Computed values

When ThBeAsN in P4/nmm is calculated with HSE06+D3, the calculated band gap Eg is 1.1 eV.

We ran DFT-HSE06 on ZnAl2Se4 in I-4 and found that its calculated band gap Eg is 3.3 eV. When ZnAl2Se4 (I-4) is measured, the band gap is 3.52 eV (at 13 K, by optical spectroscopy, on a single crystal).

We ran DFT-HSE06 on LuBiO2Cl2 in P4mm and found that its calculated band gap Eg is 4.0 eV.

We ran DFT-HSE06 on FLiBe (Li2BeF4) in Cmcm and found that its calculated band gap Eg is 10.6 eV.

When B3As2Sb in P3m1 is calculated with revPBE, the calculated band gap Eg is 0.8 eV.

We ran DFT-r2SCAN on MoAg in P4/nmm (in the ZrAg lattice) and found that its calculated band gap Eg is 0.0 eV.

When Na2ZrSnS4 in Cmmm is calculated with DFT-HSE06, the calculated band gap Eg is 1.1 eV.

When PtCu in P63/mmc (in the CoCu lattice) is calculated with DFT-PBEsol, the calculated band gap Eg is 0.0 eV.